First-principles data

Tc3Se4I in P21/c, I vacancy (VI) | hybrid DFT (HSE06) | transition level above valence band (+1/0) 0.72 eV | transition level below conduction band (+1/0) 0.73 eV | transition level above valence band (0/-1) 0.98 eV | transition level below conduction band (0/-1) 0.47 eV
TiTaNi in Fmmm | DFT (r2SCAN) | colour CIELAB (L*) 82 | colour CIELAB (a*) 2 | colour CIELAB (b*) 5 | colour CIELAB (C*) 6
SrCuF4 in Cmc21 | r2SCAN+U | energy of formation -3.05 eV/atom
Y2TiRuSi2 in P-4m2 | DFT (r2SCAN) | wavelength (dip in reflectance) 520 nm | reflectance (dip in reflectance) 42 %
Ag2Au5Al2 in C2/m | DFT (r2SCAN) | absorption of a small sphere in water (400 to 700 nm) 20 μm²/μm³ | absorption of a small sphere in water (700 to 1350 nm) 2.6 μm²/μm³
Mg3FeO4 in P21/m | r2SCAN+U | mean on site force constant (Mg) 186 N/m | mean on site force constant (Fe) 167 N/m | mean on site force constant (O) 184 N/m
Fe7Sb10O18Cl8 in P-1 | r2SCAN+U+rVV10 | elastic constant (C24) 8.6 GPa | elastic constant (C25) 5.5 GPa | elastic constant (C26) -13.9 GPa | elastic constant (C34) 2.7 GPa | elastic constant (C35) 16.4 GPa | elastic constant (C36) -5.3 GPa
Rh2In3 in P-3m1 | DFT (r2SCAN) | interband ε2 (0.5 eV) 52 | interband ε2 (0.75 eV) 24 | interband ε2 (1 eV) 9.7 | interband ε2 (1.25 eV) 11 | interband ε2 (1.5 eV) 15 | interband ε2 (2 eV) 12
Ce2UP3 in P-3m1 | r2SCAN+rVV10 | magnetisation 0.059 T | spin polarisation at Fermi level -54 %
Cs3AlGe2O7 in C2/c | DFT (r2SCAN) | percent change of axes for 1 percent of volume (a) 0.29 | percent change of axes for 1 percent of volume (b) 0.50 | percent change of axes for 1 percent of volume (c) 0.29
YSc2Hf3N6 in C2/m | r2SCAN+D3(BJ)+SOC | density of states within about 0.4 eV of the Fermi level 0.233 states/eV per atom
LaAsSe in Pnma | r2SCAN+rVV10 | quadrupole coupling size (As) 250 MHz | highest NQR line (As) 127 MHz | field gradient Vzz (Se) -2.80 ×10²¹ V/m² | field gradient's asymmetry (Se) 0.79
Sc6PN2S3 in C2/m | DFT (r2SCAN) | bulk modulus 123 GPa
Ca3SnI8 in R-3m | r2SCAN+rVV10 | energy above hull 2 meV/atom | cohesive energy 3.33 eV/atom | density 4.27 g/cm³ | formation energy with spin-orbit coupling -1.497 eV/atom
SrPd4Al8 in I4/mmm | DFT (r2SCAN) | permittivity at 633 nm (ε1) -1.1 | permittivity at 633 nm (ε2) 16
Cs2CuFeBr6 in I4/mmm | r2SCAN+U+rVV10 | distance to the next valence band of its spin 0.33 eV
Sc6ZnP2S3 in C2/m | DFT (r2SCAN) | absorption of a small sphere in water (400 to 700 nm) 23 μm²/μm³ | absorption of a small sphere in water (700 to 1350 nm) 9.0 μm²/μm³
Nd2NiB10 in Pbam | DFT (r2SCAN) | elastic constant (C11) 372 GPa | elastic constant (C12) 135 GPa | elastic constant (C13) 55.5 GPa | elastic constant (C22) 384 GPa | elastic constant (C23) 49.1 GPa | elastic constant (C33) 490 GPa
Pd5AgSi in P4/mmm | DFT (r2SCAN) | mean Bader charge (Pd) -0.25 e | mean Bader charge (Ag) 0.14 e | mean Bader charge (Si) 1.11 e
Ba4BiP2 in I-42d | r2SCAN+rVV10 | hydrostatic bulk modulus 31.3 GPa
HP-LaPdSn(10-10) surface, 19.7 Å film | hybrid DFT (HSE06) | calculated band gap 0.00 eV
ScIn2Al in P4/mmm | DFT (r2SCAN) | interband ε2 (3 eV) 13 | interband ε2 (5 eV) 8.1
RaZn2O3 in I4/mmm | DFT (r2SCAN) | electron density of states mass 0.23 m_e | effective density of conduction states at 300 K 2.7e+18 per cm³ | distance to the next conduction band 2.39 eV | hole mass 1.1 m_e | hole density of states mass 6.5 m_e | effective density of valence states at 300 K 4.2e+20 per cm³
Mg3Ni2PdGa3 in P-6 | SevenNet-0 (machine-learned potential) (remark: doubtful: it relaxed to a cell whose proportions differ from the given one's by over 8%) | shear modulus (Hill average) 17.90 GPa | Young's modulus (Hill average) 50.22 GPa | highest zone-centre vibration of the computed cell 229.2 cm⁻¹ | Poisson's ratio (Hill average) 0.403 | longitudinal speed of sound in a polycrystal 4.308 km/s | transverse speed of sound in a polycrystal 1.736 km/s
MgZn3S4 in I-42m, Mg vacancy, in the growth that favours it most | r2SCAN with HSE06 band edges (remark: further charges may be stable) | formation energy with Fermi level in mid gap 1.40 eV
tetragonal CuInSe2(110)/orthorhombic BiInO3(100) stack | r2SCAN+rVV10 | work of separation 0.94 J/m² | shortest distance across 1.98 Å | interface dipole 0.35 eV
B1 CdS | r2SCAN+rVV10 | volume 20.0 Å³/atom; vs observed: CdS (F-43m): volume 24.81 Å³/atom (diffraction)
Ni5BiTe2 in I4/mmm | rVV10 | energy of formation 0.00 eV/atom
YNi2Si3 in I4/mmm | DFT (r2SCAN) | interband ε2 (0.5 eV) 63 | interband ε2 (0.75 eV) 36 | interband ε2 (1 eV) 22 | interband ε2 (1.25 eV) 20 | interband ε2 (1.5 eV) 16 | interband ε2 (2 eV) 12
LaAgGa5 in P4/mmm | DFT (r2SCAN) | reflectance (450 nm) 65 % | reflectance (550 nm) 73 % | reflectance (633 nm) 72 % | reflectance (650 nm) 72 %
Ag2PdF6 in P42/mnm, free holes | r2SCAN + spin-orbit coupling (remark: The undoped crystal's own electrons and holes change the coefficient by 10 μV/K or more up to 10¹⁸ per cm³ at 600 K and up to 10²⁰ at 900 K, and the second set's often at heavier doping and lower temperature too. Those values, of which some even have their sign reversed, hang on the gap, and on giving electrons and holes the same relaxation time. r2SCAN usually makes a gap too narrow; The holes are so heavy that they may hop rather than move in bands, which the calculation assumes) | highest power factor over relaxation time (300 K) 15 ×10¹⁰ W/(m K² s) | highest power factor over relaxation time (600 K) 17 ×10¹⁰ W/(m K² s) | highest power factor over relaxation time (900 K) 18 ×10¹⁰ W/(m K² s)
Al6AsP5 in Cm, +2% uniaxial strain along [001] | DFT-PBEsol | hole mass (harmonic mean over directions) 0.328 m_e | energy relative to the unstrained cell 3.043 meV/atom | uniaxial stress, positive in tension 2.390 GPa